[DFT (PBE)] A15 Nb3Ga: average volume per atom = 17.3 Å³/atom [experiment: volume = 17.21 Å³/atom (diffraction)]
[r2SCAN meta-GGA] cubic spinel Zn2GeO4: average volume per atom = 10.3 Å³/atom [experiment: Zn2GeO4 (R-3): volume = 13.41 Å³/atom (diffraction)]